Calculated properties

AgGdSrS3 (C2/m, monoclinic) by DFT (r2SCAN) => energy above hull 0.0 meV/atom, cohesive energy 4.78 eV/atom, density 5.26 g/cm³
CoMnSi2 (P2_1, monoclinic) by DFT (r2SCAN) (remark: metallic, and in good metals electrons carry most of the heat) => bulk over shear modulus 1.82, longitudinal sound speed 7.51 km/s, transverse sound speed 4.23 km/s, mean sound speed 4.71 km/s, Debye temperature 628 K, minimum lattice thermal conductivity 1.8 W/(m K)
SrRuO3(010) (Pnma)/LaCd(100) (Pm-3m) interface by r2SCAN+rVV10 => work of separation 5.67 J/m², shortest distance across 2.33 Å, contact potential 1.90 eV
TiZr3Sb2 (Immm, orthorhombic) by DFT (r2SCAN) => mean Bader charge (Zr) 1.03 e, mean Bader charge (Ti) 0.66 e, mean Bader charge (Sb) -1.88 e
Pt3La2Si (Pmm2, orthorhombic) by DFT (r2SCAN) => volume 22.4 Å³/atom
AlInCu2Rh2Zr2 (P-4m2, tetragonal) by DFT (r2SCAN) => unscreened plasma energy of free electrons 3.85 eV, lowest plasmon 14.38 eV, sunlight absorbed by an opaque piece 48 %, daylight through a 10 nm film 27 %, width of hyperbolic range 0.00 eV, mean interband ε2 from 800 to 2500 nm 24
Ga3ZnTi3Ge2 (P-62m, hexagonal) by DFT-PBEsol => volume 15.3 Å³/atom
La11Cu4Zn9 (Cmmm) by DFT (r2SCAN) => plasma frequency 2.23 eV, rms Fermi velocity 2.39 ×10⁵ m/s, resistivity times mean free path 26.5 ×10⁻¹⁶ Ω m², lowest plasma frequency 1.58 eV, highest plasma frequency 2.69 eV, resistivity times mean free path along best axis 19.0 ×10⁻¹⁶ Ω m²
MgNa2Si5O12 (P2/c, monoclinic), phosphorus substituting for silicon, site 4g at 0.2 0.34 0.46 by hybrid DFT (HSE06) => transition level above valence band (+1/-1) 5.64 eV, transition level below conduction band (+1/-1) 1.36 eV
B2 ZrCo (Pm-3m), (110) surface by DFT (r2SCAN) => adsorption energy of whole H2O in r2SCAN -0.90 eV
Cr2CoSe3S (Cm, monoclinic) by r2SCAN shifted to the HSE06 gap => theoretical onset above band gap 0.11 eV, onset of direct absorption at 10 per μm 1.78 eV, direct absorption at 589 nm 21 per μm, efficiency of an ideal solar cell 0.5 μm thick by direct absorption 27.7 %
KRb4H5 (Immm, orthorhombic) by r2SCAN+rVV10 => energy above hull 3 meV/atom, cohesive energy 1.87 eV/atom, density 2.52 g/cm³
tantalum(IV) oxide (P2_1/c, monoclinic) by SevenNet-l3i5 (machine-learned potential) => volume 11.9 Å³/atom; vs observed: TaO2 (I41/a): volume = 11.31 Å³/atom (diffraction)
TaTi3N (Pm-3m, cubic), neutral nitrogen monovacancy, 40-atom cell, from the pure elements by r2SCAN+D3(BJ) => formation energy 4.64 eV
AlScIn2As4 (R3m, rhombohedral) by DFT (LDA) => hole mass (harmonic mean over directions) 0.265 m_e
Cr4N (I4_1md, tetragonal) by DFT (r2SCAN) => largest spin moment within a sphere 2.58 μB, mean spin splitting in the top 1 eV of filled states 0.165 eV, mean spin splitting in the bottom 1 eV of empty states 0.21 eV, largest spin polarisation of a current 61 %, best other order less best altermagnet 104 meV per magnetic atom
RuNiScY (F-43m, cubic) by DFT (r2SCAN) => plasma frequency 3.93 eV, rms Fermi velocity 5.52 ×10⁵ m/s, resistivity times mean free path 19.4 ×10⁻¹⁶ Ω m², spin polarisation of current -1 %
C21H36O8 (P1, triclinic) by r2SCAN+rVV10 shifted to the HSE06 gap => onset of direct absorption at 1 per μm 6.61 eV, theoretical onset above band gap 0.25 eV, onset of direct absorption at 10 per μm 7.54 eV, direct absorption at 589 nm 0.00 per μm, efficiency of an ideal solar cell 0.5 μm thick by direct absorption 0.0 %
La5As4Bi(11-20) surface (R-3m, rhombohedral), 8.7 Å film by DFT-PBEsol => work function 3.34 eV
GaNb2 (I4/mcm, tetragonal) by DFT (r2SCAN) => resistivity times mean free path along worst axis 18.5 ×10⁻¹⁶ Ω m²
CuHg2GaSe4 (Fmm2) by DFT (r2SCAN) => theoretical band gap 0.00 eV
AuSb(311) surface (Fm-3m, cubic) by DFT (r2SCAN) => surface energy 0.58 J/m2
Al3MnSc2 (R-3m, rhombohedral) by DFT (r2SCAN) => mean Bader charge (Sc) 1.40 e, mean Bader charge (Mn) -1.06 e, mean Bader charge (Al) -0.58 e
YBi3O6 (R-3), (10-10) surface by DFT (r2SCAN) (remark: perhaps lowered by a distortion) => surface energy 0.38 J/m2